With r²SCAN+rVV10, we obtain for PbZr3Si4O16 (space group Cm, no. 8) a volume of 11.0 Å³ per atom. With r²SCAN, we obtain for beta-NiZn (space group Pm-3m, no. 221) (spin-restricted) a volume of 11.6 Å³ per atom. In the lab, NiZn (Pm-3m) shows a volume of 12.30 Å³/atom (diffraction). With r²SCAN+rVV10, we obtain for AuInSnTe4 (space group I-4, no. 82) a volume of 34.0 Å³ per atom. Calculations on KYO2 (space group R-3m) with BLYP yield a volume of 16.9 Å³ per atom.